Calculated properties

DD-r2SCANH predicts that RbAuS₂ in Cmcm, orthorhombic has a calculated minimum direct band gap of 3.111 eV.
HSE06 gives ZnHg₂SSe₂ in Cmc2₁, orthorhombic a calculated minimum direct band gap of 0.829 eV and a hole effective mass (harmonic mean over directions) of 0.179 mₑ.
DD-RSH-CAM predicts that In₂AlP₂As in I4̄m2, tetragonal (at 2 GPa) has a calculated minimum direct band gap of 1.784 eV.
r2SCAN+D3(BJ) gives RbBaCO₃F in P6̄m2, hexagonal a calculated minimum direct band gap of 4.610 eV.
HSE06 predicts that Sc2FeRuIn2 in Amm2 (+1.2% uniaxial strain along [100]) has a calculated minimum direct band gap of 0.891 eV, a total energy per atom referenced to zero strain of 1.461 meV atom⁻¹ and a uniaxial stress (tension positive) of 2.185 GPa.
PBEsol predicts that AlBP₂ in P3m1, trigonal has a calculated minimum direct band gap of 0.823 eV.
sX-LDA gives 1T-HfSe₂ (-1% uniaxial strain along [0001]) a calculated minimum direct band gap of 1.718 eV. When unstrained HfSe2 (1T, P-3m1) is measured, the smallest direct gap is 2.02 eV (reflectivity).
HSE06 gives SrTiO₃ in P2₁/m, monoclinic a calculated minimum direct band gap of 5.936 eV. As measured, SrTiO3 (cubic perovskite, Pm-3m) has a smallest direct gap of 3.77 eV (single crystal, 300 K, spectroscopic ellipsometry).
M06-HF predicts that MgSc2SnO6 in P-6m2 has a calculated minimum direct band gap of 8.888 eV.
TASK predicts that Cu2ZnSnS4 in I-42m has a calculated minimum direct band gap of 0.726 eV.
HSE06 gives Al₃AsSb₂ in I4̄m2, tetragonal (-1.2% biaxial strain in the (001) plane) a calculated minimum direct band gap of 1.618 eV.
B1WC gives In₂AlP₂N in P3m1, trigonal (remark: doubtful: the run may have ended in a false, metastable or unconverged electronic or spin state) a calculated minimum direct band gap of 0.335 eV.
HSE12s gives Tl₂MoO₂S₂ in C2/c, monoclinic (on the lattice of K2MoO2S2) a calculated minimum direct band gap of 2.772 eV.
HSE06 gives CuZn₂GaS₄ in I4̄, tetragonal a calculated minimum direct band gap of 2.461 eV.
evGW@r2SCAN gives SnSi₅ in I4̄m2, tetragonal (-1.5% uniaxial strain along [001]) a calculated minimum direct band gap of 0.886 eV.
LDA predicts that Cd₂SeTe in P3m1, trigonal (remark: doubtful: the gap is so narrow that the bands may be crossed or inverted) has a calculated minimum direct band gap of 0.102 eV.